First-principles data

crystal	symmetry	case	theory	remark	result	experiment
Heusler TiCo₂Sn	Fm-3m	-	PBEsol	without LO-TO splitting	maximum zone-center phonon frequency (no LO-TO splitting) 229 1/cm	-
NaAlSnPbO₆	R3	-	PBEsol	-	E_form -1.84 eV per atom	-
LaY₂Cu	P4/mmm	-	MACE-MPA-0 (machine-learned potential)	without LO-TO splitting	maximum zone-center phonon frequency (no LO-TO splitting) 122 1/cm	-
ScZnGa₂	P4/mmm	-	r2SCAN	-	stiffness coefficient c11 169 GPa; stiffness coefficient c12 47.1 GPa; stiffness coefficient c13 49.0 GPa; stiffness coefficient c33 180 GPa; stiffness coefficient c44 69.0 GPa; stiffness coefficient c66 70.7 GPa	-
MgY₂Zn₂Cd₂	P-1	ordered P-1 structure with 43% unlike-atom pairs	HSE03	-	computed band gap 0.00 eV	-
Sr₃InCrO₆	R-3c	-	r²SCAN+U	-	E_form -2.73 eV per atom	-
Fe7Sb10O18Cl8	P-1	-	r²SCAN+U+rVV10	-	G-modulus 14.8 GPa; E-modulus 38.8 GPa; Poisson ratio (ν) 0.31; density ρ 4.77 g/cm3; B 30.7 GPa; universal anisotropy index (5G_V/G_R + K_V/K_R − 6) 6.2	-
Cr2(SO4)3	P21/c	-	HSE06	-	computed direct band gap 4.78 eV	-
LiAu₅	Cmmm	-	r2SCAN	-	density of states at the Fermi energy including spin-orbit interaction 0.25 per eV per atom	-
Cs₂Ac₂ZrSe₆	C2/m	vacancy on the Zr sublattice, at the allowed chemical potentials that minimize its formation energy	r²SCAN+rVV10 with HSE06 band edges	further charges may be stable	formation energy in the +4 charge state with the Fermi level at the valence band maximum 2.41 eV; formation energy in the +3 charge state with the Fermi level at the valence band maximum 2.46 eV; formation energy in the +2 charge state with the Fermi level at the valence band maximum 1.93 eV; formation energy in the +1 charge state with the Fermi level at the valence band maximum 2.83 eV; formation energy in the 0 charge state with the Fermi level at the valence band maximum 3.71 eV; formation energy in the -1 charge state with the Fermi level at the valence band maximum 5.42 eV	-
FeTaNbO₆	P4₂nm	-	r²SCAN+U	-	shortest Nb–O distance 1.97 Å; shortest Ta–O distance 1.97 Å; shortest Fe–O distance 2.10 Å	-
Ba4As	Cm	-	r²SCAN+rVV10	-	V/N 49.9 Å³/atom	-
Ba4InGa3	Pmm2	-	r2SCAN	-	average Bader volume of Ba 34.4 Å^3; average Bader volume of In 43.4 Å^3; average Bader volume of Ga 38.3 Å^3	-
BaCaGa	P4/nmm	-	r2SCAN	-	optical dielectric constant (real part, 633 nm) -1.5; imaginary part of the dielectric function at 633 nm 16	-
Ca2ZrTiO6	C2/m	on the lattice of Sr2ZrTiO6	PBEsol	doubtful: two programs disagree under PBEsol	lowest optical phonon frequency at Γ (imaginary shown as negative) -57.21 1/cm	-
TiIr₃Al₂	P4/mmm	-	r2SCAN	-	G-modulus 123 GPa; E-modulus 318 GPa; Poisson ratio (ν) 0.29; density ρ 13.5 g/cm3; B 250 GPa; universal anisotropy index (5G_V/G_R + K_V/K_R − 6) 0.21	-
MgCd₂ZnSe₄	I-4	Pr incorporated on the Cd sublattice, Wyckoff position 2c at (0, 0.5, 0.25)	HSE06	further charges may be stable; 4f levels left out	(+/0) thermodynamic transition level above the valence band edge 2.20 eV; (+/0) thermodynamic transition level below the conduction band edge 0.03 eV	-
ordered CdS₀.₈Se₀.₂	Cm	-	HSE06	-	computed band gap 1.88 eV	-
Cr₂P₅O₁₆	P2/c	-	r²SCAN+U	-	E_form -2.38 eV per atom	-
hcp iridium	-	-	r2SCAN	-	density ρ 22.23 g/cm3; mean nearest-neighbour (NN) spacing 2.721 Å; unit cell dimension a 2.736 Å; c-axis lattice parameter 4.430 Å; minimum distance from Ir to any other atom 2.721 Å	Ir (Fm-3m): density = 22.41 g/cm³ (specific gravity relative to water)
C₁₅H₁₈ClNO	P-1	-	r²SCAN+rVV10	-	energy above the convex hull 235 meV/atom; cohesive energy E_c 4.71 eV per atom; density ρ 1.38 g/cm3	-
InGa₂Sn₃	Pn-3m	-	r2SCAN	-	absorptive part of the interband relative permittivity at 0.5 eV 126; absorptive part of the interband relative permittivity at 0.75 eV 71; absorptive part of the interband relative permittivity at 1 eV 43; absorptive part of the interband relative permittivity at 1.25 eV 32; absorptive part of the interband relative permittivity at 1.5 eV 26; absorptive part of the interband relative permittivity at 2 eV 19	-
Sc₂MgZn₁₆	R3m	-	r2SCAN	-	partial DOS of Sc 3d states at E_F per eV and Sc atom 0.90; partial DOS of Zn 3d states at E_F per eV and Zn atom 0.006	-
monoclinic magnesium wolframate	-	-	LAK	-	computed band gap 3.91 eV	optical gap = 4.17 eV (at an unstated temperature, by ultraviolet–visible spectroscopy, on a sample made by solid-state reaction)